Simulation summary

DFT-r2SCAN predicts that rhombohedral CaPd₄In₂Sn (space group R3̄m) has a first-neighbor distance r(Pd–Sn) of 2.67 angstrom, a first-neighbor distance r(Pd–In) of 2.80 angstrom and a first-neighbor distance r(Ca–Pd) of 2.96 angstrom. r²SCAN+rVV10 gives Fm-3m LaSe(100) on F-43m CdTe(100) a shortest nearest-neighbor distance across the interface of 3.19 angstrom and an interfacial dipole energy of -1.14 eV. DFT-r2SCAN gives Mg4Pd7Si6 (space group Im-3m) a 400–700 nm absorption cross section per volume of a sphere in water in the small-particle limit of 15 μm²/μm³ and a 700–1350 nm absorption cross section per volume of a sphere in water in the small-particle limit of 3.0 μm²/μm³. DFT-r2SCAN predicts that monoclinic CdTaO₃F (space group P2₁/m) has an energy above the convex hull of 24 meV atom⁻¹, an E_coh per atom of 5.73 eV atom⁻¹, a density of 7.23 g/cm3 and a formation energy per atom including spin-orbit coupling of -2.658 eV atom⁻¹. DFT-r2SCAN predicts that orthorhombic Sr₂PdGe₃ (space group Fmmm) has an optical dielectric constant (real part, 633 nm) of 4.8 and an imaginary part of the relative permittivity at 633 nm of 12. HSE06 with spin–orbit coupling predicts that electrons in the conduction band of cubic Sr₂AuSb (space group Fm3̄m) has a thermoelectric power (TEP) at room temperature with doping of 1e+18 per cubic centimetre of -459 μV/K, a thermoelectric power (TEP) at room temperature with doping of 1e+19 per cubic centimetre of -275 μV/K, a thermoelectric power (TEP) at room temperature with doping of 1e+20 per cubic centimetre of -153 μV/K and a thermoelectric power (TEP) at room temperature with doping of 1e+21 per cubic centimetre of -70 μV/K. r²SCAN+rVV10 with HSE06 band edges gives Co₂FeGa(111) [Fm3̄m]/BN(0001) [P6₃/mmc] (remark: this method failed a lab check: a barrier's change between two metals on one substrate) a Schottky barrier height for electrons of 1.96 eV and a Schottky barrier height for holes of 3.56 eV. DFT-r2SCAN predicts that TiZn5 (space group Cmmm) has a magnetization M of 0.00 Bohr magnetons per atom. DFT-HSE06 predicts that monoclinic Nb₂Tl₅S₄Br₉ (space group C2/m) has a computed width of the largest electronic gap close to E_F of 2.684 eV and a computed HOMO-LUMO energy gap ΔE_HL of 2.684 eV. r²SCAN+rVV10 with HSE06 band edges gives GeTe(100) [Fm3̄m] on ZrO₂(111) [Fm3̄m] a valence band lineup (GeTe measured from ZrO₂) of 4.24 eV and a conduction band lineup (GeTe measured from ZrO₂) of -0.48 eV. B3LYP gives B2 ScAl an a of 3.382 angstrom. Experiment gives it a = 3.45 Å (CsCl type, 298 K). DFT-r2SCAN predicts that Cu3Au-type VPt₃ (+2% [111] uniaxial strain, lateral dimensions fixed) has a lowest ω_opt(Γ) (< 0 if imaginary) of 104.9 cm⁻¹. DFT-r2SCAN gives CsCl-type MgO a volume of 9.0 Å3/atom. When MgO (Fm-3m) is measured, the volume is 9.34 Å³/atom (296 K, diffraction). r²SCAN+rVV10 gives tetragonal HgSe (space group P4₂/mnm) a Hg 5d PDOS at E_F (states/eV/Hg atom) of 0.001 and a Se 4p PDOS at E_F (states/eV/Se atom) of 0.009. DFT-r2SCAN gives Gd2Zr2O7 (space group C2/m) an E_f of -3.65 eV atom⁻¹. r²SCAN+rVV10 predicts that triclinic WNBr₃ (space group P1̄) has a hole DOS mass m_dh of 6.1 m₀, a valence-band effective DOS at room temperature of 3.8e+20 per cm³ and an energy spacing of the two uppermost valence bands of 0.00 eV. DFT-r2SCAN predicts that orthorhombic Ti₅Ir₆Cu (space group Immm) has a G of 97.0 GPa, a modulus of elasticity of 257 GPa, a ν of 0.32, a density of 13.8 g/cm3, a hydrostatic bulk modulus of 241 GPa and an elastic anisotropy index Aᵁ of 0.27. DFT-r2SCAN gives hexagonal YSi₂ a percent change in lattice parameter a per 1% change in volume of 0.29 and a % change in c per 1% change in cell volume of 0.42. DFT-r2SCAN predicts that the (001) surface of PrCoSi (space group P4/nmm) has a surface energy σ of 0.46 J/m^2. DFT-HSE06 gives a vacancy on the P sublattice in monoclinic Sr₂GaSiP (space group P2₁/m) (remark: further charges may be stable) a (0/1+) thermodynamic transition level above the valence band edge of 0.43 eV and a (0/1+) thermodynamic transition level below the conduction band edge of 0.01 eV. r²SCAN+rVV10 gives I-42d ZnSiAs2(110) on P-4m2 Si3Ge(112) [diamond structure (110)] (remark: not checked against measurements) a valence band lineup (ZnSiAs₂ measured from Si₃Ge) of -0.32 eV and a conduction band lineup (ZnSiAs₂ measured from Si₃Ge) of 0.55 eV. r²SCAN's bands fitted to HSE06's (with spin-orbit coupling) predicts that CuSbTeSe (space group Pnma) (temperature: 600, bands: hse06, carriers: electrons, doping: 19) has a SOC-included HSE06 gap of the input bands of 0.88 eV. r²SCAN+U gives triclinic CuNi₉O₁₀ (space group P1̄) an rms displacement of Cu along the a axis at 298 K of 0.063 angstrom, a r.m.s. amplitude of vibration of copper parallel to the b axis at 298 K of 0.066 angstrom, a 298 K rms displacement ⟨u_c²⟩^(1/2) of copper atoms of 0.065 angstrom, an rms displacement of Ni along the a axis at 298 K of 0.060 angstrom, a r.m.s. amplitude of vibration of nickel parallel to the b axis at 298 K of 0.062 angstrom and a 298 K rms displacement ⟨u_c²⟩^(1/2) of nickel atoms of 0.062 angstrom. r²SCAN shifted to the HSE06 gap gives monoclinic WSiO₅ (space group C2/c) a threshold energy for direct absorption of 1 per micrometer of 4.28 eV, a computed absorption onset relative to the band gap of 0.42 eV, a threshold energy for direct absorption of 10 per micrometer of 4.52 eV, an optical absorption coefficient for vertical transitions at a wavelength of 589 nm of 0.00 per μm and a η_max of an ideal 0.5 μm thick solar cell (direct transitions only) of 0.0 %. DFT-r2SCAN gives monoclinic SrLaCuRuO₆ (space group Pc) an electron effective mass of 1.40 m₀. r²SCAN shifted to the HSE06 gap predicts that orthorhombic Sr₂YGaS₅ (space group Cmc2₁) has a long-wavelength limit of the optical refractive index n_∞ of 2.26, an optical dielectric constant of 5.11, a refractive index at 589 nm of 2.36, a long-wavelength birefringence of 0.054, a birefringence value (Δn) at λ = 589 nm of 0.067 and an Abbe number of 16. DFT-r2SCAN predicts that Ti2FePdSb2 (space group I-42d) has an absolute value of the spin moment μ_S at the Ti site (SOC included) of 0.43 μ_B and an absolute value of the spin moment μ_S at the Fe site (SOC included) of 1.11 μ_B. r²SCAN+rVV10 predicts that K2Cr2GeSe6 (space group C2/m) has a DOS effective mass m_d* of the conduction band of 3.0 m₀, an effective conduction band density of states (300 K) of 1.3e+20 per cm³, a separation between the lowest conduction band and the next one of the same spin of 0.05 eV, an effective mass of a hole (m*_h) of 0.85 m₀, a hole DOS mass m_dh of 2.2 m₀ and a valence-band effective DOS at room temperature of 8.2e+19 per cm³. r²SCAN+rVV10 and r²SCAN gives rhombohedral SbSiSe₃ (space group R3̄) a wavenumber of the most intense infrared band of 92 cm⁻¹, an intensity of the strongest infrared line of 1092 km/mol, a sum of infrared (IR) band intensities of 2212 km/mol and a highest polar LO phonon frequency of 421 cm⁻¹. r²SCAN with HSE06 band edges predicts that Cu replacing Ba in tetragonal BaTiO₃ (remark: By its imaginary polar vibration the perfect crystal would distort at 0 K, and these numbers are for the undistorted form) has a ZPL (e⁻ capture at q = +1) of 1.93 eV, a reorganization energy for electron capture by the q = +1 defect of 1.03 eV, an average vibrational quantum for electron capture by a centre of charge +1 of 71 meV, a HR factor S, lower limit (e⁻ capture, charge state +1) of 14.5, a classical barrier for electron capture by multiphonon emission at a center of charge +1 of 0.20 eV and a luminescence peak if a centre of charge +1 captures an electron radiatively of 0.91 eV. r²SCAN+D3(BJ) predicts that cubic Cu₃Si (space group Pm3̄m) has a volume of 11.5 Å3/atom. r²SCAN+rVV10 predicts that C9H6Cl2N2S (space group P21/c) has a volume of 12.0 Å3/atom.